G₀W₀@HSE06 predicts that spinel MnFe2O4 (start: HSE06) has a QP energy gap Eg from HSE06-based G0W0 of 2.34 eV, a spin-conserving Eg^dir (G0W0/HSE06) of 2.34 eV, a CBM spin splitting ΔE_CBM (G₀W₀/HSE06) of 2.07 eV and a VBM spin splitting (G0W0, HSE06 starting point) of 1.06 eV. In experiments on MnFe2O4 (Fd-3m), the optical gap is 1.5 eV (nanostructure, 6 nm, diffuse reflectance).
DFT-PBE predicts that δ-HAlO2 [No. 31] (under biaxial strain of +1.5% in the (001) plane) has a strain energy of 3.764 meV/atom and an average in-plane stress (tensile positive) of 5.363 GPa.
DFT-r2SCAN predicts that intermetallic Ni2In3 [No. 164] has an E_f of -0.22 eV atom⁻¹. When it is measured, the formation enthalpy is -103.6 kJ/mol (298.15 K, experimental value quoted from Schmid).
DFT-PBEsol predicts that silver niobium oxide (AgNbO3) [No. 161] has an εs of 63.4. Experimentally, AgNbO3 (Pbcm) has a static permittivity of 120 (powder, dielectric measurement at 1 MHz).
DFT-r2SCAN predicts that PbICl [No. 62] has a high-frequency dielectric constant ε∞ of 6.62.
DFT-r2SCAN predicts that Bi2CoRhO6 [C2/m] has a theoretical density of 8.33 g/cm^3, a formation energy with respect to competing phases of 84 meV/atom and a cohesive energy per atom of 4.31 eV atom⁻¹.
r²SCAN+U gives CuMoO4 [I-4] a net magnetization of 0.17 Bohr magnetons per atom.
DFT-r2SCAN gives CsZn4As3 [P-43m] an E_f of -0.24 eV atom⁻¹.
SevenNet-l3i5 (machine-learned potential) gives Zr2Si [I4/mcm] an atomic volume of 19.5 A^3/atom. In experiments on it, the volume is 19.39 Å³/atom (diffraction).
DFT-r2SCAN gives neodymium platinum boride (NdPt3B2) [No. 191] a theoretical density of 14.41 g/cm^3, a formation energy with respect to competing phases of 230 meV/atom and a total density of states (TDOS) at EF of 0.52 per eV per atom.
DFT-r2SCAN gives magnesium nickel oxide (MgNiO2) [No. 123] a B0 of 192 GPa.
DFT-PBEsol gives Sc2Al [P63/mmc] (remark: doubtful) a phonon resistivity ρph perpendicular to c at T = 300 K of 126.4 μΩ-cm, an e-ph resistivity at 300 K (I ∥ c) of 45.34 μΩ-cm, an electron-phonon coupling constant λ of 0.597 and an average distance an electron travels between collisions at 300 K of 1.847 nm.
r²SCAN+rVV10 gives potassium mercury phosphide (K4HgP2) [No. 166] a theoretical density of 2.84 g/cm^3, a formation energy with respect to competing phases of -53 meV/atom and a cohesive energy per atom of 2.13 eV atom⁻¹.
r²SCAN+rVV10 gives PbC2O4 [No. 2] an atomic volume of 12.8 A^3/atom.
r²SCAN+rVV10 predicts that CsAu [Pnma] has a formation energy with respect to competing phases of -26 meV/atom.
DFT-PBE gives substitutional Se on the P site (site 5 of 6) in a sheet of GeSiP2 (Se doping level: 16.7%) a lattice parameter along the a axis of 3.572 Å, a b-axis lattice constant of 21.65 Å, a thickness between the outermost atoms of 4.841 Å, an avg. dopant–NN distance (3 neighbors) of 2.537 Å and a relative variation of the area per atom of 2.284 %.
r²SCAN+rVV10 predicts that NbZnSb [P4/nmm] has a net magnetization of 0.00 Bohr magnetons per atom.
DFT-PBEsol gives CdCSe3 [R-3c] (remark: doubtful) a relative permittivity εr (electronic contribution, averaged over directions) of 11.91 and a polarization-averaged long-wavelength refractive index of 3.451.
DFT-PBE predicts that lithium chromium arsenide (Li5Cr2As4) [No. 82] has an atomic volume of 19.1 A^3/atom.
DFT-r2SCAN predicts that scandium aluminum oxide (ScAlO3) [No. 161] has a net magnetization of 0.00 Bohr magnetons per atom.
MACE-MPA-0 (machine-learned potential) predicts that Cu2MgSiSe4 [P-3m1] has an E_f of -0.25 eV atom⁻¹.
optB86b-vdW gives SbSeI [No. 31] an atomic volume of 34.1 A^3/atom. When SbSeI (Pnma) is measured, the volume is 31.15 Å³/atom (diffraction).
DFT-r2SCAN gives Nb2BN [R-3m] a net magnetization of 0.00 Bohr magnetons per atom.
MACE-MPA-0 (machine-learned potential) predicts that O3-NaRhO2 [R-3m] has an E_f of -1.25 eV atom⁻¹.
r²SCAN+U gives iron vanadium oxide (Fe4VO8) [No. 12] an E_f of -1.78 eV atom⁻¹.
DFT-PBE predicts that Li [Fm-3m] has a DOS within ~0.2 eV of EF of 0.490 states/eV per atom, a Fermi velocity averaged over the Fermi surface of 7.999 10⁵ m/s, a ħω_p (directional average) of 6.713 eV and a product of resistivity and electron mean free path, averaged over directions of 9.268 10⁻¹⁶ Ω m². As measured, Li (Im-3m) has a plasma energy of 6.4 eV (Drude fit to optical data).
PBEsol+DMFT at 600 K predicts that barium vanadium oxide (Ba2VO4) [No. 139] (double counting: following, kelvin: 600) has a spectral weight on magnetic ions normalised to the total at the poorer edge of the DMFT energy gap, assigned 0 if there is no gap or a broad band sets it of 0.0 %.
r²SCAN+U predicts that rubidium nickel fluoride (RbNi2F6) [No. 227] has a maximum atomic magnetic moment μ_max of 1.45 μB, a saturation magnetisation μ_0M_s of 0.27 T, an absolute DOS spin polarization at EF of 100 % and a FM stabilisation energy against the most favourable competing order of 21 meV per magnetic atom.
r²SCAN+U gives barium molybdenum oxide (BaMo2O4) [No. 12] an E_f of -2.28 eV atom⁻¹.
r²SCAN+rVV10 predicts that Tl4ZnTe3 [Iba2] has a theoretical density of 8.15 g/cm^3 and a cohesive energy per atom of 2.67 eV atom⁻¹.
PET-OMAD-S (machine-learned potential) gives L10 NiCu [No. 123] an atomic volume of 10.8 A^3/atom.
Stillinger-Weber (force field) gives Hg4SeTe3 [No. 115] (remark: without LO-TO splitting) a highest optical phonon frequency at Γ of 201 1/cm.